Simulation summary

r2SCAN meta-GGA gives FeSi-type GaPd a heat of formation of -0.65 eV/atom. Measurements on GaPd (P213) find a formation enthalpy of -0.742 eV per atom (by high-temperature direct synthesis calorimetry).
r2SCAN meta-GGA gives CaO4Pd3 [Pm-3n] a heat of formation of -1.35 eV/atom.
OFR2 predicts that Ga2Hf3Ru4Sc3 [I4/mmm] has a heat of formation of -0.69 eV/atom.
PBE0 predicts that CuCrS2 [R3m] has a heat of formation of -0.80 eV/atom.